CaGaSn (space group P63/mmc) by r2SCAN -> magnetic moment 0.00 μB per atom
α-quartz SiO2 (space group P3_221), strained +4.5% in shear between [1-100] and [0001] by r2SCAN -> lowest optical phonon at the zone centre (negative if imaginary) 125.6 cm⁻¹
Ba2ScO3F (space group I4mm), N-on-O substitution, at (0, 0, 0.48), Wyckoff 2a by r²SCAN with HSE06 band edges -> unpaired electrons (charge +1) 2, unpaired electrons (charge 0) 1, unpaired electrons (charge -1) 0.00
TiTa5Al2C4 (space group P-3m1), Sc-on-Ta substitution (site 2 of 3), sublattice concentration 1/20 by r2SCAN -> substitution energy -0.19 eV
NbAu4Zn3 (space group P4/mmm) by r2SCAN -> permittivity at 633 nm (ε1) -6.1, permittivity at 633 nm (ε2) 14
Sr4CaH10 (space group R-3m) by HSE06 -> computed least direct gap 3.81 eV, computed band gap with spin-orbit coupling 1.59 eV
(10-10) V2FePt6 surface (space group P-62m), 19.1 Å thick film by r²SCAN+rVV10 (remark: not the ground state) -> density of states within about 0.2 eV of the Fermi level 0.744 states/eV per atom, spin polarisation near the Fermi level 6.04 %, largest spin moment on one atom 3.417 μB
Ca2PN3 (space group Cmce) by Boltzmann equation in r²SCAN+U+rVV10 -> share of the lattice thermal conductivity that is tunnelling between modes at 300 K by the Boltzmann equation in r2SCAN+U 5.45 %, lattice thermal conductivity in its worst direction at 300 K by the Boltzmann equation in r2SCAN+U 6.98 W/(m K), ratio of the best direction's lattice thermal conductivity to the worst's at 300 K by the Boltzmann equation in r2SCAN+U 1.43, mean width of the phonons, as a share of their frequency, at 300 K by the Boltzmann equation in r2SCAN+U 1.30 %, mean lattice thermal conductivity in r2SCAN+U with dispersion forces at 300 K 8.19 W/(m K)
C2H5N9O (space group P2_1/c) by r²SCAN+rVV10 -> electrons per atom (filled shells, C 2p) 1.9, band centre from the valence band top (filled shells, C 2p) -6.39 eV, electrons per atom (filled shells, H 1s) 0.4, band centre from the valence band top (filled shells, H 1s) -8.15 eV, electrons per atom (filled shells, O 2p) 5.0, band centre from the valence band top (filled shells, O 2p) -3.91 eV
BaB12H12 (space group P31c), absolute temperature 600 K by r2SCAN -> isochoric heat capacity 2.51 MJ/(m³ K)
AlW2MoO8 (space group P2/c) by r²SCAN+U -> field gradient Vzz (Al) -2.15 ×10²¹ V/m², field gradient's asymmetry (Al) 0.60, quadrupole coupling size (Al) 7.62 MHz, highest NQR line (Al) 2.15 MHz, field gradient Vzz (W) 5.33 ×10²¹ V/m², field gradient's asymmetry (W) 0.51
Gd6BCl12 (space group R-3) by r²SCAN+rVV10 -> formation energy -2.33 eV per atom
Ca5Sn3O (space group I4/mcm) by r2SCAN -> net spin moment (with spin-orbit coupling) 0.47 μB per formula unit
CdSiPBi (space group I2_12_12_1), uniaxial ε_[010] = +2.4%, ε_⊥ = 0 by PET-OMat-S (machine-learned potential) -> lowest optical phonon at the zone centre (negative if imaginary) 33.63 cm⁻¹
Te2SeO7 (space group Pmn21) by r²SCAN+rVV10 -> formation energy -0.94 eV per atom
jeremejevite (Al6(BO3)5F3) by r2SCAN (remark: without LO-TO splitting) -> highest zone-center phonon 1452 cm⁻¹
Sr3GaN3 (space group P6_3/m), Ga on the Sr site, at the allowed chemical potentials that minimize its formation energy by r²SCAN with HSE06 band edges (remark: further charges may be stable) -> formation energy with Fermi level in mid gap 1.64 eV
ThPd2Ge2 (space group I4/mmm) by r2SCAN -> phonon energy below which half of the resistivity at 77 K lies 8.3 meV
Sc5Ga (space group Cmmm) by r2SCAN -> nearest neighbours (Sc–Sc) 3.09 Å, nearest neighbours (Sc–Ga) 3.10 Å
C5H3BrN2S (space group P2_1/c) by HSE06 -> computed least direct gap 4.27 eV, computed band gap with spin-orbit coupling 4.23 eV
MnHfSe4 (space group P2/m) by r²SCAN+rVV10 -> bulk over shear modulus 1.61, longitudinal sound speed 3.09 km/s, transverse sound speed 1.80 km/s, mean sound speed 2.00 km/s, Debye temperature 209 K, minimum lattice thermal conductivity 0.46 W/(m K)
Be2GeSiAs4 (space group I-4), neutral Ge vacancy, Ge-rich by r2SCAN (remark: ends as As on Ge's site beside a vacancy of As) -> formation energy 2.86 eV
CaSiN2 (space group I-42d) by DD-r²SCANH -> computed band gap 6.21 eV; vs experimental value: CaSiN2 (Pbca): optical gap 4.5 eV (at an unstated temperature, by diffuse reflectance)
SmHS (space group P-6m2) by r²SCAN shifted to the HSE06 gap (remark: 4f levels left out) -> computed onset above band gap 0.58 eV, onset of direct absorption at 10 per μm 3.96 eV, direct absorption at 589 nm 0.00 per μm, efficiency of an ideal solar cell 0.5 μm thick by direct absorption 3.0 %